Simulation summary

- Ca₂MgIr₃Ge₄ (P4̄m2): r²SCAN V/N 18.6 A^3/atom
- CaB₂ZrO₆ (R3̄c): MACE-MPA-0 (machine-learned potential) V/N 11.9 A^3/atom
- La2PtCu (Amm2), -3.6% biaxial strain in the (100) plane: PBEsol V/N 23.6 A^3/atom
- TaMoPd10 (C2/m): PET-OMat-S (machine-learned potential) V/N 15.4 A^3/atom
- YAg₂In (Fm3̄m): r²SCAN V/N 21.0 A^3/atom [experimental value: volume = 20.66 Å³/atom (diffraction)]
- Co2CuAl3 (P4/mmm): r²SCAN V/N 11.9 A^3/atom
- V₂C (P3̄m1): r²SCAN V/N 10.8 A^3/atom [experimental value: V2C (Pbcn): volume = 10.99 Å³/atom (diffraction)]
- Zr₂ZnC (Cmcm): r²SCAN V/N 16.4 A^3/atom
- NiCu (Pm-3m): r²SCAN V/N 10.9 A^3/atom
- PrTbH₂Cl₄ (P6̄m2): r²SCAN+rVV10 V/N 20.7 A^3/atom
- InS (Pnnm), +3% uniaxial strain along [100]: r²SCAN V/N 25.3 A^3/atom [experimental value: unstrained InS (Pnnm): volume = 23.29 Å³/atom (diffraction)]
- ScTa₃O₆ (R3̄): r²SCAN V/N 13.6 A^3/atom